Computed values

r²SCAN+rVV10 with HSE06 band edges run on Cu2Al2Te3S in C2, #5, silicon at the aluminum position (Si_Al), growth conditions most conducive to defect formation finished: defect formation energy at mid-gap = 1.41 eV
r²SCAN with HSE06 band edges run on LiBO2 in I-42d, #122, vacancy on the boron sublattice (V_B), growth conditions most conducive to defect formation finished: formation energy E_f of the defect with charge +3 for a Fermi level at the top of the valence band = 1.12 eV, formation energy E_f of the defect with charge +2 for a Fermi level at the top of the valence band = 1.94 eV, formation energy E_f of the defect with charge +1 for a Fermi level at the top of the valence band = 3.48 eV, formation energy E_f of the defect with charge 0 for a Fermi level at the top of the valence band = 5.52 eV, formation energy E_f of the defect with charge -1 for a Fermi level at the top of the valence band = 8.00 eV, formation energy E_f of the defect with charge -2 for a Fermi level at the top of the valence band = 10.01 eV
r²SCAN+U run on K6CuSi2O8 in P-1, #2 finished: mean Bader basin volume V_Bader of K = 19.7 Å3, mean Bader basin volume V_Bader of Cu = 13.8 Å3, mean Bader basin volume V_Bader of Si = 2.9 Å3, mean Bader basin volume V_Bader of O = 18.1 Å3
r2SCAN run on TbZnSn2 intermetallic in P4/nmm, #129 finished: Zn–Sn nearest-neighbor distance = 2.79 Å, dNN(Sn–Sn) = 3.06 Å, Tb–Sn nearest-neighbor distance = 3.14 Å
r2SCAN run on Rh2Zn2Si in P4/mbm finished: electric field gradient Vzz at Si = 8.60 ×10²¹ V/m², Si-site field-gradient asymmetry parameter = 0.00
r2SCAN run on AuCrSnSe3 in Cmcm finished: Js = 0.25 T, spin polarization at the Fermi level = 74 %
r2SCAN run on MgGa7 intermetallic in Fm-3m, #225 finished: modulus of elasticity in shear = 10.5 GPa, E-modulus = 29.6 GPa, Poisson's ratio ν = 0.41, theoretical density = 5.95 g cm⁻³, K = 56.7 GPa, universal anisotropy index (5G_V/GR + KV/KR − 6) = 0.00
r²SCAN with HSE06 band edges run on skutterudite IrP3 in Im-3, Se on P's site finished: (0/1+) level relative to the valence band maximum = 0.09 eV, (0/1+) level's depth below the conduction band minimum = 0.63 eV, (1-/0) level relative to the valence band maximum = 0.19 eV, (1-/0) level's depth below the conduction band minimum = 0.53 eV
r2SCAN run on CaLaPdGe2 (calcium lanthanum palladium germanide) in C2/m, #12 finished: real part of the relative permittivity at 633 nm = 6.1, optical dielectric constant (imaginary part, 633 nm) = 15
PBEsol run on YB6 (yttrium boride) in Pm-3m, #221 finished: K0 = 178 GPa; vs observed: bulk modulus = 165.9 GPa (cubic CaB6-type, 300 K, synchrotron X-ray diffraction in diamond anvil cell)
r2SCAN run on alpha-WC finished: pressure dependence ∂νi/∂P of the highest-frequency vibration = 2.5 cm-1/GPa, −∂ln ν/∂ln V for the topmost phonon mode = 1.61, minimum mode Grüneisen parameter for frequencies at or above 50 cm-1 = 1.61, B0 = 401 GPa; vs observed: bulk modulus = 421 GPa
r²SCAN shifted to the HSE06 gap run on MgB4 (magnesium boride) in Pnma, #62 finished: refractive index n (λ → ∞) = 3.22, optical dielectric constant = 10.3, real part of the complex refractive index at 589 nm = 3.51, optical birefringence (λ → ∞) = 0.497, birefringence value (Δn) at λ = 589 nm = 0.796, direct optical absorption onset E_onset at 1 μm⁻¹ = 1.11 eV